Calculated properties

- cubic CaFrH₃ (Pm3̄m, No. 221): DFT-r2SCAN principal component of the electric field gradient at the francium site 0.00 ×10²¹ V/m², principal component of the electric field gradient at the calcium site 0.00 ×10²¹ V/m², principal component of the electric field gradient at the hydrogen site 0.34 ×10²¹ V/m², EFG asymmetry parameter η at the H site 0.00, H quadrupolar coupling magnitude 0.024 MHz, highest H NQR frequency 0.018 MHz
- rhombohedral GeP (R3m, No. 160), 2D sheet, thickness of 3 layers: BEEF-vdW (remark: doubtful) valence band maximum below the vacuum level 5.3 eV
- orthorhombic HI₂K (Pmmn, No. 59): r2SCANh computed Eg^dir 4.75 eV, computed fundamental gap including spin–orbit effects 4.54 eV, density 2.92 g/cm^3, formation energy ΔEcp relative to the most competing phases 29 meV per atom
- tetragonal Ge₂LaRhSi (I4mm, No. 107): DFT-r2SCAN ħω_p 4.32 eV, Fermi velocity vF (rms) 6.42 ×10⁵ m/s, resistivity–mean free path product (ρλ) 17.7 ×10⁻¹⁶ Ω m², min. plasma freq. 4.25 eV, largest intraband plasma frequency 4.47 eV, product of bulk resistivity and mean free path (ρ0λ) along the optimal axis 15.7 ×10⁻¹⁶ Ω m²
- Sr5CaZn6 (C2/m), Hf substituting for Sr (site 3 of 3), 1 in 15: DFT-PBEsol (remark: doubtful) substitutional energy 0.6 eV
- tetragonal Ru₂Ti₃ (P4/mmm, No. 123): DFT-r2SCAN computed bandgap 0.0 eV
- monoclinic InTe₅ (Cm, No. 8), aluminum in an interstitial position: r2SCAN+rVV10 single-atom aluminum binding energy in the host 1.08 eV, voltage for inserting one aluminum atom 0.36 V, effective volume of one added aluminum atom 58.2 Å^3, net spin moment change of the simulation cell after inserting one aluminum atom 0.00 Bohr magnetons
- trigonal Al₂Fe₇ (P3̄m1, No. 164): DFT-r2SCAN Fermi-level DOS projected onto Fe 3d orbitals (per eV per Fe atom) 0.56, Fermi-level DOS projected onto Al 3p orbitals (per eV per Al atom) 0.22
- Te (R-3), at 1.5 GPa: HSE06+D3 cell volume per atom 32 Å^3/atom; vs lab value: Te (P3121) at ambient pressure: volume 33.94 Å³/atom (diffraction)
- hexagonal FeGeN₂ (P6₃/mmc, No. 194): DFT-r2SCAN electronic DOS in a window of about ±0.2 eV centered on the Fermi energy 0.452 states/eV per atom, spin polarisation in the vicinity of the Fermi level -32.32 %, largest local spin magnetic moment μ_spin 1.834 Bohr magnetons
- triclinic HKO₃Se (P1̄, No. 2), calculated at 300 K: DFT-r2SCAN 50% quantile of the κL-weighted phonon frequency distribution 46 cm^-1
- rhombohedral BaMoO₃ (R3̄m, No. 166), u: 4.0, double counting: following, bands: r2scan, kelvin: 600: r2SCAN+DMFT at 600 K with U = 4 eV, paramagnetic gap in the paramagnetic DMFT spectral function 0.0 eV, DMFT long-time local moment along one axis in the paramagnetic state, maximum over sites 0.54 Bohr magnetons, max. local √⟨m_z²⟩ (DMFT) 1.74 Bohr magnetons
- HgInPSe (R3m): r2SCAN+rVV10 phonon free energy at 50 K 27 meV per atom, phonon free energy at 100 K 19 meV per atom, phonon free energy at 200 K -7 meV per atom, phonon free energy at 298 K -45 meV per atom, phonon free energy at 600 K -203 meV per atom, phonon free energy at 1000 K -471 meV per atom
- HfSnS3 (Pnma), V on Hf's site: r2SCAN+rVV10 with HSE06 band edges unpaired electron number in the q = 0 state 1, unpaired electron number in the q = -1 state 2, unpaired electron number in the q = -2 state 3
- orthorhombic MnSc₂Si (Amm2, No. 38): DFT-r2SCAN free-carrier plasma energy without interband screening 3.20 eV, smallest principal Drude plasma energy ħω_p 1.56 eV, energy of the lowest plasmon mode 14.97 eV, solar absorptance αs (opaque) 46 %, luminous transmittance T_lum for a 10 nm thin film 25 %, bandwidth of hyperbolic dispersion 0.08 eV
- Tl(0001)/ML Sb₂Te₃ junction: r2SCAN+rVV10 energy per unit area to separate the interface into unrelaxed slabs 0.518 J m⁻², vertical distance between the monolayer and the surface 3.00 angstrom, contact work function 3.63 eV
- CoSi (C2/m): DFT-r2SCAN E_f -0.4 eV atom⁻¹; vs lab value: CoSi (P213): formation enthalpy -100 kJ/mol, or -0.52 eV/atom (298 K)
- orthorhombic CoFeIP (Pmm2, No. 25), 2D sheet, thickness of 3 layers: r2SCAN+rVV10 cleaving energy 0.6 J m⁻²
- CaNi2Si2 (I4/mmm): DFT-r2SCAN electrical resistivity at 300 K 13 μΩ cm
- ottemannite Sn2S3 (Pnma): rVV10 cell volume per atom 24 Å^3/atom; vs lab value: volume 23.28 Å³/atom (diffraction)
- BaBr2·2H2O (C2/c): DFT-r2SCAN elastic stiffness constant C11 48.7 GPa, elastic stiffness constant C12 23.5 GPa, elastic stiffness constant C13 17.0 GPa, elastic stiffness constant C22 39.0 GPa, elastic stiffness constant C23 18.5 GPa, elastic stiffness constant C33 47.2 GPa
- DyMoO4Cl (C2/m): DFT-r2SCAN Dy-projected ⟨ωph⟩ 126 cm^-1, Mo-projected ⟨ωph⟩ 305 cm^-1, O-projected ⟨ωph⟩ 432 cm^-1, Cl-projected ⟨ωph⟩ 166 cm^-1
- Co2MoGa (P4/mmm): r2SCAN with spin–orbit coupling Co orbital moment for magnetization along the c axis 0.060 Bohr magnetons, orbital magnetic moment of cobalt with spins along the a axis 0.057 Bohr magnetons
- cubic Bi₄Ir₆O₁₉ (I23, No. 197): DFT-r2SCAN Bi-projected ⟨ωph⟩ 61 cm^-1, Ir-projected ⟨ωph⟩ 196 cm^-1, O-projected ⟨ωph⟩ 441 cm^-1